DFT results

We ran DFT-r2SCAN on MnCo2Sn (Fm-3m) and found that its lowest optical phonon at the zone centre (negative if imaginary) is 208.8 cm⁻¹. When Fr2RuCl6 (Fm-3m) is calculated with r2SCAN+rVV10 shifted to the HSE06 gap, the direct absorption at 589 nm is 1.1 per μm and the efficiency of an ideal solar cell 0.5 μm thick by direct absorption is 10.3 %. We ran DFT-r2SCAN on monoclinic CaScO(AsO4) (C2/c) and found that its electron effective mass is 0.53 electron masses. We ran DFT-PBEsol on NbFeSb half-Heusler (biaxially strained by -3% in the (001) plane) and found that its lowest optical phonon at the zone centre (negative if imaginary) is 194.1 cm⁻¹, its mean lattice thermal conductivity at 300 K is 31.95 W/(m K), its lattice thermal conductivity across the c axis at 300 K is 34.01 W/(m K), its lattice thermal conductivity along the c axis at 300 K is 27.84 W/(m K) and its mean lattice thermal conductivity at 300 K with a single isotope of each element is 32.28 W/(m K). Experimentally, unstrained NbFeSb (F-43m) has a thermal conductivity of 17.3 W/(m K) (polycrystal, 99% dense, 295 K, less the electrons' part, laser flash). When RbTaOCl4 (C2) is calculated with r2SCAN+rVV10, the hole mass (at 4° from a) is 1.2 m_e, the hole mass (along b) is 5.0 m_e and the hole mass (at 4° from the normal to the ab plane) is 5.4 m_e. We ran DFT-HSE06 on Fe5O2F8 (P21/c) and found that its computed least direct gap is 2.78 eV. We ran r2SCAN+U on monoclinic Cs2NiAtO6 (C2/m) and found that its electron effective mass is 13.00 electron masses. We ran MS2 on rhombohedral PdCrO2 (R-3m) and found that its isotropic shear modulus is 74.5 GPa, its isotropic Young's modulus is 198 GPa, its isotropic Poisson's ratio is 0.328, its elastic constant C11 is 254 GPa, its elastic constant C12 is 106 GPa and its elastic constant C13 is 144 GPa. We ran DFT-r2SCAN on monoclinic Sc2S3 (C2/m) (300 K) and found that its cubic forces at classical thermal displacements percent of harmonic is 17, its four phonon percent of heat carrying phonons scattering is 4 and its tunnelling percent of conductivity is 4. When F (R-3m) (at 4.5 GPa) is calculated with RS-DDH, the computed smallest direct gap is 8.759 eV. We ran vdW-DF-cx on orthorhombic TiOCl (Pmmn) and found that its bulk modulus is 33 GPa. In the lab, it shows a bulk modulus of 31 GPa (orthorhombic layered oxyhalide, ambient-pressure phase, 300 K, synchrotron x-ray powder diffraction). When tetragonal Ba2WS5 (I4mm) is calculated with r2SCAN + SOC (remark: The undoped crystal's own electrons and holes change the coefficient by 10 μV/K or more up to 10¹⁸ per cm³ at 600 K and up to 10¹⁹ at 900 K, and the second set's often at heavier doping and lower temperature too. Those values hang on the gap, and on giving electrons and holes the same relaxation time. r2SCAN usually makes a gap too narrow. HSE06 gives these bands a gap of 1.20 eV), the undoped Seebeck coefficient (a, 600 K) is 35 μV/K, the undoped Seebeck coefficient (a, 900 K) is 23 μV/K, the undoped Seebeck coefficient (c, 600 K) is -151 μV/K and the undoped Seebeck coefficient (c, 900 K) is -137 μV/K. When orthorhombic SrNiF4 (Cmcm) is calculated with DFT-PBEsol, the magnetic moment is 0.3 μB per atom. When trigonal Ti3B4O6N4(11-23) (P312) is calculated with DFT-r2SCAN, the surface energy is 1.4 J/m². We ran r2SCAN+U on monoclinic CaMg4V3O12 (Cc) and found that its hole mass (at 2° from the normal to the bc plane) is 32 m_e and its hole mass (along b) is 48 m_e. When monoclinic Mg2B2O5 is calculated with DFT-r2SCAN, the shear modulus is 67.3 GPa, the Young's modulus is 172 GPa, the Poisson ratio is 0.28, the density is 2.91 g/cm³, the hydrostatic bulk modulus is 126 GPa and the universal anisotropy index is 0.68. Experiment gives Mg2B2O5 (P21/c) a density of 2.91 g/cm³ (suanite, measured specific gravity). Experiment gives Mg2B2O5 (phase not stated) a Young's modulus of 264.6 GPa (single crystal, whisker, along whisker axis). When hexagonal ordered Hf0.125Ti0.875S (P-6m2) is calculated with DFT-r2SCAN, the formation energy is -1.7 eV per atom. We ran r2SCAN+rVV10 on trigonal Y2CClF (P3m1) and found that its electrons per atom (filled shells, F 2p) is 5.5 and its band centre from the valence band top (filled shells, F 2p) is -6.41 eV. When La2Mg15In2 (R-3m) is calculated with DFT-r2SCAN, the plasma frequency is 2.89 eV, the rms Fermi velocity is 5.09 ×10⁵ m/s and the resistivity times mean free path is 31.9 ×10⁻¹⁶ Ω m². We ran r2SCAN+rVV10 on gamma-PdCl2 (600 K) and found that its lattice thermal conductivity within one 100 nm grain (a) is 0.84 W/(m K), its lattice thermal conductivity within one 100 nm grain (b) is 1.6 W/(m K) and its lattice thermal conductivity within one 100 nm grain (c) is 3.9 W/(m K). When tetragonal CuAl3P2Se2(114) (P-4m2) (top layer CuAl3P2Se2, then CuAl3P2Se2) is calculated with DFT-r2SCAN, the outer atoms move out from slab middle (P) is 0.13 Å and the outer atoms move out from slab middle (Cu) is -0.56 Å. When Al8P4As3Sb (P3m1) is calculated with HISS+SOC, the electron effective mass is 0.38 electron masses. When Ca2AgTeO6 (P1) is calculated with DFT-r2SCAN, the Neel temperature is 17 K, the mean field temperature is 25 K, the Curie Weiss temperature is -5.0 K, the magnon bandwidth is 16 meV, the fastest magnon speed is 8.3 km/s and the slowest magnon speed is 2.0 km/s. When tetragonal Mg6ZnFeO8 (P4/mmm) is calculated with r2SCAN+U, the largest spin moment within a sphere is 3.43 μB. When tetragonal ordered Ba0.5Sr0.5MgF4 (I-4) is calculated with DFT-r2SCAN, the electron Frohlich coupling is 5.62 and the mean longitudinal polar phonon is 36 meV. When As3BN4 (P-43m) (on the lattice of In3BN4) is calculated with rev-vdW-DF2 (remark: without LO-TO splitting), the highest zone-center phonon is 687 cm⁻¹. When tetragonal AgPd5Al4 (P4/mmm) is calculated with DFT-r2SCAN, the density of states within about 0.2 eV of the Fermi level is 0.308 states/eV per atom. We ran r2SCAN+rVV10 on tetragonal CuTh4Se3 (I4/mmm) and found that its magnetic moment is 0.0 μB per atom. We ran DFT-r2SCAN on monoclinic KBa2P5O15 (Pc) and found that its elastic constant (C44) is 20.0 GPa, its elastic constant (C55) is 26.2 GPa, its elastic constant (C66) is 24.3 GPa, its elastic constant (C15) is 1.8 GPa, its elastic constant (C25) is 0.0 GPa and its elastic constant (C35) is 7.3 GPa. When NaCoF3 (Cmcm) is calculated with r2SCAN+U (remark: without LO-TO splitting), the highest zone-center phonon is 469 cm⁻¹. When LaMg (110)/GaP (110) is calculated with r2SCAN+rVV10 (remark: this method failed a lab check: work of separation), the work of separation is 2.30 J/m². When tetragonal RbCuMnSe2 (I-4m2) is calculated with DFT-r2SCAN, the density is 5.00 g/cm³, the energy above competing phases is -17 meV/atom and the cohesive energy is 3.55 eV/atom.